Computed values

rMS-RPBEl predicts that neutral interstitial H (H_{i}) in Ag-Cu-Zn compound AgCu4Zn8 [C2/m, monoclinic] (26-atom supercell) has a DOS within ~0.4 eV of E_F of 0.176 states/eV per atom. r2SCAN meta-GGA predicts that the La-Pd-Zn compound LaPdZn6 [P4/mmm, tetragonal] has an electronic density of states at the Fermi level N(E_F) of 0.50 per eV per atom. r2SCAN meta-GGA predicts that Ta4AlC3 MAX phase has a lightness (L*) of 81, a redness (a*) of -3, a b* coordinate in CIELAB colour space of 4 and a chroma C* of 5. r²SCAN+U+rVV10 gives sodium calcium manganese bromide (NaCa2MnBr8) [P2/m, monoclinic] an E_above_hull of 71 meV atom⁻¹ and a crystallographic density D_x of 3.69 g/cc. r²SCAN with HSE06 band edges gives a S-site vacancy (V_{S}) in aktashite (Cu6Hg3As4S12) (Wyckoff site 9b, x = 0.11, y = 0.34, z = 0.72, growth conditions minimizing the defect formation energy) a defect formation energy with E_F halfway between the VBM and CBM of 0.72 eV. r2SCAN meta-GGA predicts that strontium aluminum tin sulfide (Sr2AlSnS5) [Cmc21, orthorhombic] has a mean net atomic charge of Sr from Bader analysis of 1.55 e, a mean net atomic charge of Al from Bader analysis of 2.34 e, a mean net atomic charge of Sn from Bader analysis of 1.31 e and a mean net atomic charge of S from Bader analysis of -1.35 e. r2SCAN meta-GGA predicts that the (100) surface of Nd-Pt-Ga compound Nd3Pt8Ga3 [C2/m, monoclinic] has a specific surface energy of 1.22 J m⁻². r2SCAN meta-GGA gives Na2Cu2Si4O11·2H2O [P-1, triclinic] an energy separation to the next valence band of the same spin of 0.14 eV. r²SCAN+rVV10 predicts that Na4UTe5 [I4/m] has an electronic density of states at the Fermi level N(E_F) of 0.46 per eV per atom. r2SCAN meta-GGA predicts that the Pd-Cu compound PdCu2 [I4/mmm, tetragonal] (remark: metallic, and in good metals electrons carry most of the heat) has an electronic contribution to the thermal conductivity at room temperature (Wiedemann–Franz law) of 350 W m⁻¹ K⁻¹, a Pugh ratio (K/G) of 3.85, a longitudinal sound velocity of 4.74 km s⁻¹, a shear wave velocity of 2.08 km s⁻¹, a mean sound speed of 2.35 km s⁻¹, a θ_D of 301 K and a κ_min of 0.91 W m⁻¹ K⁻¹. r2SCAN meta-GGA predicts that silver iron tin sulfide (Ag2FeSnS4) [I-42m, tetragonal] has a valence-band hole effective mass within the ab plane of 2.4 m₀ and a hole mass parallel to the c-axis of 15 m₀. r2SCAN meta-GGA predicts that strontium lanthanum yttrium sulfide (SrLa2YS4) [P2/m, monoclinic] has an imaginary part of the dielectric constant due to interband transitions at 0.5 eV of 34, an imaginary part of the dielectric constant due to interband transitions at 0.75 eV of 8.1, an imaginary part of the dielectric constant due to interband transitions at 1 eV of 2.9, an imaginary part of the dielectric constant due to interband transitions at 1.25 eV of 1.7, an imaginary part of the dielectric constant due to interband transitions at 1.5 eV of 1.4 and an imaginary part of the dielectric constant due to interband transitions at 2 eV of 2.1. r2SCAN meta-GGA predicts that the Mg-Nb-Ru compound MgNbRu2 [Fm-3m, cubic] has an imaginary part of the dielectric constant due to interband transitions at 0.5 eV of 64, an imaginary part of the dielectric constant due to interband transitions at 0.75 eV of 23, an imaginary part of the dielectric constant due to interband transitions at 1 eV of 18, an imaginary part of the dielectric constant due to interband transitions at 1.25 eV of 13, an imaginary part of the dielectric constant due to interband transitions at 1.5 eV of 19 and an imaginary part of the dielectric constant due to interband transitions at 2 eV of 28. r2SCAN meta-GGA gives platinum gallium oxide (PtGaO4) [I41md, tetragonal] a N(E_F) including spin-orbit coupling of 0.20 per eV per atom. r2SCAN meta-GGA gives lanthanum aluminum germanide (La3Al2Ge2) [Immm, orthorhombic] a C11 of 150 GPa, a C12 of 42.1 GPa, a C13 of 26.9 GPa, a C22 of 98.6 GPa, a C23 of 39.3 GPa and a C33 of 137 GPa. r2SCAN meta-GGA predicts that BaBe(PO4)F [Cc, monoclinic] has a shear modulus G of 41.6 GPa, an E of 106 GPa, a Poisson coefficient of 0.28, a crystallographic density D_x of 4.34 g/cc, a K of 78.3 GPa and an A^U of 0.24. Experimentally, BaBe(PO4)F (babefphite, P1) has a density of 4.325 g/cm³ (calculated from cell, X-ray cell). r2SCAN meta-GGA gives Sr4Ag2O [I4/mmm] an electronic density of states at the Fermi level N(E_F) of 0.35 per eV per atom. HSE06 + SOC gives n-type conduction in lanthanum palladium sulfide (La2PdS3) [C2/c, monoclinic] a thermopower S with 1e+18 carriers/cm³ at 900 K of -512 μV/K, a thermopower S with 1e+19 carriers/cm³ at 900 K of -316 μV/K and a thermopower S with 1e+20 carriers/cm³ at 900 K of -143 μV/K. DFT (PBEsol) gives ordered Hf1.5Ti0.5Pd [P4mm, tetragonal] a bulk modulus K of 149 GPa. r2SCAN meta-GGA predicts that magnesium tantalum nitride (Mg3Ta2N5) [C2/m, monoclinic] has a magnetization M of 0.00 μB per atom. r2SCAN meta-GGA predicts that Nb5Cr [Cmmm] has a fractional change in magnetic moment per fractional change in volume of 3.80 and a K of 151 GPa. r²SCAN+rVV10 gives C7H10O4S2 [Cc, monoclinic] an electron DOS effective mass of 5.3 m₀, a CB effective density of states at room temperature of 3e+20 cm⁻³, an energy offset of the second conduction band from the first of 0.00 eV, a hole effective mass m_p* of 18 m₀, a hole density-of-states effective mass of 14 m₀ and an effective density of states for holes at room temperature of 1.3e+21 cm⁻³. r²SCAN+rVV10 predicts that barium ruthenium iridium germanide (Ba2RuIrGe2) [P-4m2, tetragonal] has a layer height h from lowest to highest nucleus of 5.26 Å, a monolayer strain on release from the crystal of -0.8 %, a basal spacing of the crystal of 8.26 Å and a nearest atom-pair distance across the interlayer gap of 4.39 Å. r2SCAN meta-GGA gives hafnium zinc nitride (Hf6Zn6N) [Fd-3m, cubic] a N(E_F) including spin-orbit coupling of 0.82 per eV per atom and a cohesion energy calculated with SO coupling of 4.38 eV atom⁻¹. DFT (PBEsol) gives Sn substituting for In (site 1 of 3) in Pt3In2 [P63/mmc] (1 in 16) a DOS within ~0.4 eV of E_F of 0.224 states/eV per atom. r²SCAN+rVV10 gives strontium mercury protactinium chloride (SrHgPaCl6) [P-31c, trigonal] an electron band mass of 30.00 m₀. DFT-LDA predicts that CaCdMo2O8 [I-4] (remark: doubtful: it includes the strain energy of another functional's geometry) has a ΔE_f of -2.46 eV atom⁻¹. r²SCAN+U predicts that magnesium cobalt oxide (Mg2Co3O8) [P-1, triclinic] (600 K) has a phononic part of the thermal conductivity of 8.5 W m⁻¹ K⁻¹, a phonon thermal conductivity of the isotopically pure crystal of 8.5 W m⁻¹ K⁻¹, a lattice contribution to the thermal conductivity with 100 nm grains of 6.5 W m⁻¹ K⁻¹, a lattice thermal diffusivity (D_lat) of 2.2 mm²/s, a constant-volume volumetric heat capacity ρc_v of 3.87 MJ/(m³ K) and a C_v-weighted anharmonic phonon linewidth as % of frequency of 2.2. r²SCAN shifted to the HSE06 gap gives 6H-perovskite Ba3ZnOs2O9 a calculated absorption edge offset above E_g of 0.16 eV, a lowest photon energy with direct absorption coefficient α_dir ≥ 10 μm⁻¹ of 2.76 eV, an optical absorption coefficient for vertical transitions at a wavelength of 589 nm of 0.00 per μm and a limiting efficiency of a 0.5-micrometre-thick solar cell based on the direct absorption spectrum of 10.4 %. r²SCAN+rVV10 with HSE06 band edges predicts that monoclinic MgWO4 (010) on top of hexagonal BaNiO3 (11-20) has a valence band offset E_v(MgWO4) − E_v(BaNiO3) of -0.168 eV and a conduction band offset E_c(MgWO4) − E_c(BaNiO3) of 1.45 eV. r²SCAN+rVV10 gives AsBr5Cl6 [P-1] a zz component of the As electric-field-gradient tensor in its principal axis system of 8.54 ×10²¹ V/m², a η_Q(As) of 0.22, a magnitude of e²qQ/h at the As site of 64.2 MHz and a highest NQR transition frequency for As of 32.4 MHz. rVV10 gives C8H7BrO2Ru [P-1, triclinic] a cell volume per atom of 11.8 A^3/atom. In the lab, it shows a volume of 12.71 Å³/atom (298 K, diffraction).